Task: estimate the hybrid DFT (HSE06) result for TeSe2 (C2).
Answer: theoretical minimum direct band gap 1.25 eV and theoretical Eg (with SOC) 1.08 eV

Q: What does DFT (PBEsol) give for BaHfN2 (P4/nmm)?
A: The theoretical minimum direct band gap is 1.14 eV and the theoretical Eg (with SOC) is 1.03 eV.
In experiments on it, the smallest direct gap is 2.18 eV (298 K, diffuse reflectance) and the band gap is 2.17 eV (polycrystal, optical absorption edge).

Q: What does r²SCAN+rVV10 shifted to the HSE06 gap give for Hg2AsCl2 (C2/m)?
A: The refractive index at 589 nm for light polarized almost perpendicular to the bc plane is 2.55, the RI at 589 nm (along b) is 2.80 and the 589 nm refractive index for polarization 10° off the c-axis is 2.82.

Q: What does DFT (r2SCAN) give for La2Pd4ZnSn3 (P-4m2)?
A: The real part of the dielectric constant at a wavelength of 633 nm is -3.3 and the absorptive part ε2 of the complex permittivity for 633 nm light is 13.

Q: What does rigid-ion Morse (force field) give for strontium stannate (SrSnO3) (Cmcm) (uniaxial strain ε = +1.6% along [100])?
A: The volume per atom is 13.5 Å3/atom.
Experiment gives unstrained SrSnO3 (Pnma) a volume of 13.13 Å³/atom (diffraction).

Task: estimate the PET-OMat-S+D3(BJ) (machine-learned potential) result for SnHfSSe3 (P3m1).
Answer: formation energy per atom -0.89 eV per atom

Task: estimate the r²SCAN and r²SCAN+rVV10 result for cesium silver indium chloride double perovskite (Fm-3m).
Answer: ε_inf 3.44, lattice contribution to the permittivity ε_latt 4.42, refractive index (RI) 1.85, optical birefringence 0.000, R (below Eg) 0.090 and αe 30.3 Å³ per formula unit

Task: estimate the r²SCAN+rVV10 result for NaSe2 (I-42d).
Answer: second-order elastic constant C11 37.7 GPa, second-order elastic constant C12 14.2 GPa, second-order elastic constant C13 17.8 GPa, second-order elastic constant C33 31.9 GPa, second-order elastic constant C44 10.3 GPa and second-order elastic constant C66 9.2 GPa

Q: What does r²SCAN+rVV10 give for Fm-3m Al(110) on Pnma BaCl2(001)?
A: The shortest nearest-neighbor distance across the interface is 2.43 Å and the interfacial dipole shift is 0.992 eV.

Task: estimate the PET-MAD-S 1.6 (machine-learned potential) result for KCdCl2Br (P4/mmm).
Answer: softest optical mode frequency at q = 0 (negative if unstable) -42.50 cm^-1

Q: What does r²SCAN+rVV10 give for In2USe3 (C2/m)?
A: The shortest U–Se distance is 2.81 Å and the shortest In–Se distance is 3.09 Å.

Q: What does HSEsol give for copper(I) iodide (CuI) (F-43m) (at the lattice parameters of CuAt)?
A: The theoretical minimum direct band gap is 2.367 eV.
Measurements on unstrained CuI (F-43m) find a band gap of 2.95 eV (298 K).

Q: What does DFT (PBEsol) give for Li3TaSSe3 (R3m) (remark: doubtful)?
A: The average electron effective mass is 1.64 m0.

Q: What does r²SCAN+rVV10 with HSE06 band edges give for tin selenide (111) (Cmcm)/hexagonal molybdenum diselenide (0001), coincidence cell 2?
A: The valence band offset ΔEv (positive if lower in MoSe2) is 0.742 eV and the conduction band offset ΔEc (positive if lower in MoSe2) is -0.170 eV.

Task: estimate the DFT (PBEsol) result for MgIn2P2 (P63/mmc).
Answer: bulk modulus 62 GPa

Q: What does r²SCAN+U+rVV10 give for Ni3SnO5 (P21/m)?
A: The magnetization M is 0.00 Bohr magnetons per atom.

Task: estimate the DFT (r2SCAN) result for TaNbMo14 (Cmmm).
Answer: CIELAB lightness L* 82, CIELAB red-green coordinate a* 0.00, b* coordinate in CIELAB colour space 0.00 and C*ab 0.00

Q: What does PET-OMAD-S (machine-learned potential) give for WRh5 (P-62m) (remark: without LO-TO splitting)?
A: The ω_max(Γ) is 237 cm^-1.

Task: estimate the DFT (PBEsol) result for InGa4AlP6 (P3m1).
Answer: polycrystalline shear wave velocity 3.391 km s⁻¹ and Debye temperature from elastic wave velocities 406.8 K

Q: What does DFT (r2SCAN) give for a random alloy of AgGaS1.25Se0.75 (I-42d)?
A: The average nearest-neighbor distance d(Ag–S) is 2.56 Å, the average nearest-neighbor distance d(Ag–Se) is 2.66 Å, the average nearest-neighbor distance d(Ga–S) is 2.30 Å and the average nearest-neighbor distance d(Ga–Se) is 2.40 Å.

Q: What does DFT (r2SCAN) give for Y5CuGa4 (P4/mmm)?
A: The real part of the dielectric constant at a wavelength of 633 nm is -2.3 and the absorptive part ε2 of the complex permittivity for 633 nm light is 26.

Task: estimate the r²SCAN with HSE06 band edges result for a native lanthanum interstitial in Ba4La3F17 (P1).
Answer: ZPL energy for hole capture by the +2 charge state 6.01 eV, relaxation energy E_rel (hole capture, initial charge +2) 1.44 eV, mean phonon energy ħω for hole capture at q = +2 40 meV, HR factor S, lower limit (h⁺ capture, charge state +2) 36.2 and luminescence peak if a centre of charge +2 captures a hole radiatively 4.58 eV

Task: estimate the DFT (r2SCAN) result for Ca3Pd4Sn2 (C2/m).
Answer: bare Drude plasma energy 4.13 eV, smallest eigenvalue of the unscreened plasma frequency tensor 2.15 eV, lowest plasmon energy 11.04 eV, plasmonic FOM (−Re ε/Im ε) at 633 nm 0.69, solar absorptance αs (opaque) 40 % and VLT (10 nm film) 47 %

Task: estimate the DFT (r2SCAN) result for Mo2N (R-3m).
Answer: shear modulus of elasticity 96.1 GPa, Young's modulus of elasticity 262 GPa, Poisson's coefficient ν 0.37, crystal density 9.53 g/cm³, bulk modulus B 326 GPa and universal anisotropy index A^U 1.3
Measurements on Mo2N (fcc, Fm-3m) find a Young's modulus of 401 GPa (film, nanoindentation). Measurements on Mo2N (phase not stated) find a density of 9.46 g/cm³ and a bulk modulus of 301 GPa.